DFT results

Formula & Space group & Case & measured & Method & Remark & Result \\
\hline
Bi$_6$TeO$_{12}$ & R$\bar{3}$, No. 148 & hydrogen interstitial (H$_{\mathrm{i}}$), in the growth limit that most favours this defect & - & r2SCAN+rVV10 with HSE06 band edges & further charges may be stable & formation energy with Fermi level at valence band top (charge +1) -1.36 eV; formation energy with Fermi level at valence band top (charge -1) 3.36 eV \\
LaAg$_2$Si$_2$ & P4/nmm, No. 129 & - & - & r²SCAN & - & interband ε2 (0.5 eV) 54; interband ε2 (0.75 eV) 44; interband ε2 (1 eV) 25; interband ε2 (1.25 eV) 17; interband ε2 (1.5 eV) 15; interband ε2 (2 eV) 21 \\
Zr$_3$Cu$_4$Sn$_6$ & I4/mmm, No. 139 & - & - & r²SCAN & - & states at the Fermi level 0.26 per eV per atom \\
GeSi & R$\bar{3}$m, No. 166 & - & - & r²SCAN & - & volume 21.4 Å³ per atom \\
MnAu$_4$In & P4/mmm, No. 123 & - & - & r2SCAN + spin-orbit coupling & - & magnetic anisotropy constant -0.60 MJ/m³ \\
Mo$_4$Rh$_8$Co$_3$Ir & Cm, No. 8 & - & - & MACE-MPA-0 (machine-learned potential) & - & lowest optical phonon at the zone centre (negative if imaginary) 100.1 cm⁻¹ \\
double perovskite strontium magnesium tungstate & I4/m, No. 87 & strontium vacancy (VSr) & - & r2SCAN with HSE06 band edges & further charges may be stable & unpaired electrons (charge +2) 0.00; unpaired electrons (charge -1) 1; unpaired electrons (charge -2) 0.00 \\
Sr(PF$_6$)$_2$ (strontium hexafluorophosphate) & P$\bar{4}$m2, No. 115 & - & - & r2SCAN+rVV10 & - & field gradient Vzz (Sr) -0.62 ×10²¹ V/m²; field gradient's asymmetry (Sr) 0.00; quadrupole coupling size (Sr) 4.55 MHz; highest NQR line (Sr) 0.759 MHz; field gradient Vzz (P) 0.27 ×10²¹ V/m²; field gradient's asymmetry (P) 0.05 \\
TiV2C & Cmcm & (021) surface, ending in Ti over V & - & r²SCAN & - & outer atoms move out from slab middle (Ti) -0.11 Å \\
CrSI & Pmmn, No. 59 & - & - & r2SCAN+rVV10 & - & hole mass within layers 1.2 m_e; hole density of states mass 1.4 m_e; effective density of valence states at 300 K 4e+19 per cm³; distance to the next valence band of its spin 0.03 eV; distance to the valence top of the other spin 0.19 eV \\
Zn$_4$P$_6$ON$_{12}$ & I$\bar{4}$3m, No. 217 & carbon substituting for oxygen (CO) & - & HSE06 & - & transition level above valence band (+1/0) 0.68 eV; transition level below conduction band (+1/0) 3.96 eV; transition level above valence band (0/-1) 1.63 eV; transition level below conduction band (0/-1) 3.01 eV; transition level above valence band (-1/-2) 2.74 eV; transition level below conduction band (-1/-2) 1.90 eV \\
Zr$_3$S$_2$Se$_2$Te$_2$ & P$\bar{3}$m1, No. 164 & P$\bar{3}$m1-ordered, unlike-pair fraction 17% & - & r2SCAN+D3(BJ) & - & density 5.270 g/cm³; mean distance to the nearest neighbour 2.686 Å; lattice constant a 3.803 Å; lattice constant c 37.78 Å \\
MgNiCm2O6 & R-3 & - & - & r2SCAN+U & - & electron effective mass 2.20 electron masses \\
SrRuCuGe2 & I-4m2 & - & - & r²SCAN & - & reflectance (450 nm) 41 %; reflectance (550 nm) 46 %; reflectance (633 nm) 48 %; reflectance (650 nm) 48 % \\
YRu$_3$B$_2$ & P6/mmm, No. 191 & - & - & r²SCAN & - & permittivity at 633 nm (ε1) -4.0; permittivity at 633 nm (ε2) 15 \\
MgCu2In2S5 & Cm & +1.5% biaxial strain in the (010) plane & - & r²SCAN & without LO-TO splitting & highest zone-center phonon 371 cm⁻¹ \\
C$_5$H$_9$N$_2$O$_8$Tm & C222$_1$, No. 20 & - & - & r2SCAN+rVV10 & - & mean on site force constant (N) 899 N/m; mean on site force constant (H) 235 N/m; mean on site force constant (Tm) 257 N/m; mean on site force constant (C) 939 N/m; mean on site force constant (O) 434 N/m \\
I4/mcm Co$_2$B(110) on a Fm$\bar{3}$m TiN(100) substrate & - & - & - & r2SCAN+rVV10 & - & work of separation 2.97 J/m²; shortest distance across 1.94 Å; contact potential 1.99 eV \\
Ti$_4$CrN$_4$ & I4/m, No. 87 & - & - & r2SCAN+rVV10 & - & density of states within about 0.2 eV of the Fermi level 0.384 states/eV per atom; spin polarisation near the Fermi level -20.24 %; largest spin moment on one atom 1.990 μB \\
RbInSnF$_6$ & P312, No. 149 & - & - & r²SCAN & - & energy above hull 93 meV/atom; cohesive energy 3.98 eV/atom; density 3.93 g/cm³; formation energy with spin-orbit coupling -2.672 eV/atom \\
Ca2InSbO6 & P21/c & - & band gap 4.5 eV (powder, diffuse reflectance) & r²SCAN & - & calculated band gap 3.16 eV \\
Fr$_3$AuCl$_2$ & Immm, No. 71 & - & - & r2SCAN+rVV10 shifted to the HSE06 gap & - & refractive index at long wavelengths 1.84; electronic permittivity 3.38; refractive index at 589 nm 1.92; birefringence at long wavelengths 0.035; birefringence at 589 nm 0.059; Abbe number 13 \\
FePSe & P2$_1$/c, No. 14 & mobile electrons & - & r2SCAN + spin-orbit coupling & The undoped crystal's own electrons and holes change the coefficient by 10 μV/K or more up to 10¹⁸ per cm³ at 300 K, up to 10²⁰ at 600 K and up to 10²⁰ at 900 K, and the second set's often at heavier doping and lower temperature too. Those values, of which some even have their sign reversed, hang on the gap, and on giving electrons and holes the same relaxation time. r2SCAN usually makes a gap too narrow. HSE06 gives these bands a gap of 0.94 eV & highest power factor over relaxation time (300 K) 6.1 ×10¹⁰ W/(m K² s); highest power factor over relaxation time (600 K) 20 ×10¹⁰ W/(m K² s); highest power factor over relaxation time (900 K) 34 ×10¹⁰ W/(m K² s) \\
CoAsS (cobalt sulfarsenide) & P2$_1$3, No. 198 & - & - & HSE06 & - & electronic permittivity 14.8; refractive index 3.84; birefringence 0.000; reflectance below the gap 0.344; electronic polarisability 8.43 Å³ per formula unit \\
Ti$_2$TaNbCo$_{12}$ & P4/mmm, No. 123 & silver substituting for titanium (AgTi), substitution level 1/4 & - & PET-OMat-S (machine-learned potential) & - & substitution energy 3.52 eV \\
AgTe$_3$ & Im$\bar{3}$m, No. 229 & - & - & r2SCAN+rVV10 & - & strongest Raman line efficiency 0 ×10⁻⁹ per cm per sr; total Raman efficiency 0 ×10⁻⁹ per cm per sr \\
1T-TiSe2 & P-3m1 & - & - & r2SCAN+rVV10, harmonic & without LO-TO splitting & highest zone-center phonon 303 cm⁻¹ \\
CuAu-ordered GaAlN$_2$ & P$\bar{4}$m2, No. 115 & 600 K & - & r²SCAN & - & lattice thermal conductivity (a) 63 W/(m K); lattice thermal conductivity (b) 63 W/(m K); lattice thermal conductivity (c) 45 W/(m K) \\
Ba3AlP3 & P21/c & - & - & r2SCAN+rVV10 & - & energy above hull 0.0 meV/atom; cohesive energy 4.26 eV/atom; density 4.16 g/cm³ \\
Ti$_2$RhSn & P4/mmm, No. 123 & - & - & r²SCAN & - & formation energy -0.54 eV per atom \\
GeV4Te4S4 & F-43m & - & - & r²SCAN & - & nearest neighbours (V–S) 2.32 Å; nearest neighbours (Ge–Te) 2.56 Å \\
TiAg & Pmma, No. 51 & +2.4% (010) biaxial strain & unstrained TiAg (P4/mmm): volume 17.17 Å³/atom (diffraction) & EAM (force field) & - & volume 18.2 Å³ per atom \\